compound & symmetry & system & expt. & method & remark & result \\
\hline
MgAlO₅P & #14 & free carriers (electrons) & - & HSE06 + spin-orbit coupling & - & Seebeck coefficient at 900 K (doping 1e+18 per cm³) -544 μV/K; Seebeck coefficient at 900 K (doping 1e+19 per cm³) -347 μV/K; Seebeck coefficient at 900 K (doping 1e+20 per cm³) -164 μV/K \\
β-niobium oxynitride & - & 300 K & - & DFT-r2SCAN & - & frequency below which heat is carried in 100 nm grains (50%) 137 cm-1; frequency below which heat is carried in 100 nm grains (90%) 332 cm-1 \\
Al₂Ca₃Si₃O₁₂ & #230 & H interstitial defect, in the growth environment that most promotes this defect & - & r²SCAN with HSE06 band edges & - & formation energy with Fermi level in mid gap 1.56 eV \\
HfOSe & P213 & - & - & DFT-r2SCAN & - & quadrupole coupling size (O) 2.00 MHz; highest NQR line (O) 0.600 MHz; field gradient Vzz (Se) -4.77 ×10²¹ V/m²; field gradient's asymmetry (Se) 0.00 \\
V3Cr2Al2 & R-3m & neutral Cr vacancy, 28-atom cell & - & PBEsol+DMFT & - & largest lasting moment of a d shell in the paramagnet 0.732 μB; largest instantaneous moment of a d shell 2.181 μB \\
skutterudite cobalt triarsenide & #204 & C on the As site, in the growth environment that most promotes this defect & - & r²SCAN with HSE06 band edges & - & formation energy with Fermi level in mid gap 3.20 eV \\
crystalline HfSc/a-Al₂O₃, with 7 interfacial O atoms per nm² & - & - & - & DFT-r2SCAN & a learned potential made the glass; this method failed its lab check & effective work function 3.181 eV \\
marcasite-type ruthenium diarsenide & #58 & - & thermal conductivity = 16 W/(m K) (polycrystal, 295 K, laser flash) & DFT-r2SCAN & - & lattice thermal conductivity along a at 300 K by the Boltzmann equation in r2SCAN 33.49 W/(m K); lattice thermal conductivity along b at 300 K by the Boltzmann equation in r2SCAN 33.56 W/(m K); lattice thermal conductivity along c at 300 K by the Boltzmann equation in r2SCAN 36.75 W/(m K); free path beyond which half of the heat is carried at 300 K by the Boltzmann equation in r2SCAN 47.1 nm; mean lattice thermal conductivity with one isotope of each element at 300 K by the Boltzmann equation in r2SCAN 38.04 W/(m K); share of the heat-carrying phonons' scattering that is by four-phonon collisions at 300 K by the Boltzmann equation in r2SCAN 5.8 % \\